Calculations on BaInAs (001) (Pnma) (9.5 Å thick layer) with GGA-PBEsol yield a surface energy of 0.54 J m⁻².
With r²SCAN, we obtain for FeV2S4 (C2/m) a volume of 16.6 Å3/atom.
With r²SCAN, we obtain for ScRu5Ga4 (P4/mmm) a plasma energy ħω_p of 5.84 eV, an rms Fermi velocity ⟨v_F²⟩^(1/2) of 4.48 ×10⁵ m/s, a ρλ of 7.80 ×10⁻¹⁶ Ω m², a smallest principal plasma frequency of 4.74 eV, an ωp,max of 6.32 eV and a resistivity × MFP along the best axis of 6.63 ×10⁻¹⁶ Ω m².
Calculations on BaF2 (110) on a TiN (100) substrate with r2SCAN+rVV10 (remark: an idealized interface; this method failed its lab check) yield an inverse interfacial capacitance density at fixed ionic positions of 3.6 m²/F and an additional equivalent oxide thickness (EOT) with clamped ions of 1.3 Å.
With r²SCAN, we obtain for BaSr2Al5 (P63/mmc) a Sr quadrupolar coupling constant CQ (absolute value) of 8.61 MHz and a highest ν_NQR(Sr) of 1.43 MHz.
Calculations on Li2Sn(BO3)2 (P-3) with r2SCAN + spin-orbit coupling yield a band gap Eg including spin-orbit coupling (r2SCAN) of 4.59 eV.
Calculations on La2YRhO6 (P21/c) with r²SCAN yield a volume of 13.8 Å3/atom.
With r²SCAN, we obtain for NpNbO4 (C2/c) a me* of 2.60 m0.
Calculations on La20Cr8C12Te7 (Fm-3m) with r²SCAN yield a largest on-site spin moment (sphere-integrated) of 0.99 μB and a relative energy of the lowest-lying non-altermagnetic spin structure (lowest altermagnet taken as zero) of -75 meV per magnetic atom.
With r2SCAN+rVV10, we obtain for YIr2 (100) on a Mg (10-10) substrate, fit 3 an interfacial work of separation of 2.99 J m⁻², a minimum interfacial distance of 2.64 Å and a work function of the film minus that of the substrate of 1.19 eV.
With EAM (force field), we obtain for AuCu3 (Pmmm) an arithmetic mean of the Voigt and Reuss shear moduli of 25.96 GPa, a Young's modulus (Voigt–Reuss–Hill average) of 72.61 GPa, a Hill-averaged Poisson ratio of 0.398, a polycrystalline longitudinal elastic wave velocity vl of 3.564 km/s, an aggregate shear-wave velocity VS of 1.464 km/s and a θD from the mean sound velocity of 208.3 K. Experiment gives AuCu3 (Pm-3m) a Debye temperature of 284 K. Experiment gives AuCu3 (fcc, Fm-3m) a Young's modulus of 114.74 GPa (polycrystal).
With r2SCAN+rVV10 with HSE06 band edges, we obtain for the Te4O9 (0001)/hexagonal MoS2 (0001) interface a barrier height for holes going from the film to the substrate of -1.76 eV and a barrier height for electrons going from the substrate to the film of 0.410 eV.
With r2SCAN with HSE06 band edges, we obtain for S vacancy in Cu2CdSnSe2S2 (C2) (in the growth that favours it most) (remark: further charges may be stable) a formation energy E_f of the defect with charge 0 for a Fermi level at the top of the valence band of 0.96 eV.
With r2SCAN+rVV10 with HSE06 band edges, we obtain for the SrFI/BiClTe vdW heterojunction a barrier height for electrons going from the bottom layer to the top layer of 2.62 eV.
Calculations on MnAg3 (I4/mmm) with phonons alone in PBEsol, with the spins held in order, at 300 K yield an intrinsic (phonon-limited) resistivity ρ at 300 K of 8.31 μΩ cm and an electronic mean free path ℓ (300 K, phonon scattering only) of 23.8 nm.
Calculations on CdAmTiSbO7 (Imma) with r²SCAN yield a me* of 9.60 m0.
With HSE, we obtain for ZnNiPtO4 (Imma) a largest sphere-integrated Ni moment magnitude of 1.70 μB.
Calculations on Sc4In5 (I4/mmm) with r²SCAN yield a formation energy per atom of -0.41 eV atom⁻¹.
Calculations on C7H6N2S (P21/m) with r2SCAN+rVV10 yield an average on-site force constant of C of 787 N/m, an average on-site force constant of H of 233 N/m, an average on-site force constant of N of 821 N/m and an average on-site force constant of S of 204 N/m.
Calculations on MgIr2In (Fm-3m) with r²SCAN yield a G-modulus of 91.4 GPa, a Young modulus of 235 GPa, a Poisson coefficient of 0.29, a density of 13.8 g/cm3, a modulus of hydrostatic compression of 185 GPa and an AU of 0.46.
Calculations on Ba2Ni2In (R-3m) with r2SCAN+rVV10 yield an exfoliation energy normalised by in-plane area of 33.9 meV/Å^2, a per-atom exfoliation energy of 115 meV/atom and an interlayer binding energy for an energetically more favourable stacking of 36.0 meV/Å^2.
Calculations on Li3CrH6 (R-3c) with r²SCAN yield a Vzz(Li) of -0.109 ×10²¹ V/m², an EFG asymmetry parameter η at the Li site of 0.77, a Li quadrupolar coupling constant CQ (absolute value) of 0.106 MHz, a highest ν_NQR(Li) of 0.058 MHz, a Vzz(Cr) of 0.74 ×10²¹ V/m² and an EFG asymmetry parameter η at the Cr site of 0.00.
With r2SCAN+rVV10, we obtain for a-Te0.44Ge0.32As0.24 (remark: a learned potential made the glass; this method failed its lab check; its conductivities tend to be low) a vibrational thermal conductivity at 600 K in the Allen–Feldman model of 0.151 W m-1 K-1.
Calculations on Cd3S2Se (R3m) with r²SCAN yield a volume of 26.5 Å3/atom.
Calculations on LiNpRh2 (P4/mmm) with r²SCAN yield a formation energy per atom of -0.53 eV atom⁻¹.
With r²SCAN, we obtain for LaNi9In2 (P4/mbm) a volume of 13.8 Å3/atom.
With r²SCAN, we obtain for MnIr3 (Pm-3m) an average net Bader charge per Mn atom of 1.03 e and an average net Bader charge per Ir atom of -0.34 e.
Calculations on Pt on the Au site (next to 3 Bi, 2 In and 3 Sn) in Au5In5Sn2Bi3 (R3m) (dopant: Pt, 6.67%) with GGA-PBEsol yield a density of states within about 0.4 eV of the Fermi energy of 0.415 states/eV per atom.
Calculations on Ba2Mg3Pd2 (C2/m) with r²SCAN yield a g(EF) of 0.51 per eV per atom.
Calculations on hcp platinum (P63/mmc) with r²SCAN yield a volume of 15.4 Å3/atom. As measured, Pt (Fm-3m) has a volume of 15.08 Å³/atom (diffraction).
With r²SCAN, we obtain for Sn2GeO6 (P42/mnm) a volume of 11.1 Å3/atom.
Calculations on LiSbSe2 (R-3m) with GGA-PBEsol (remark: without LO-TO splitting) yield a highest phonon wavenumber at q = 0 (without LO–TO splitting) of 247 cm^-1.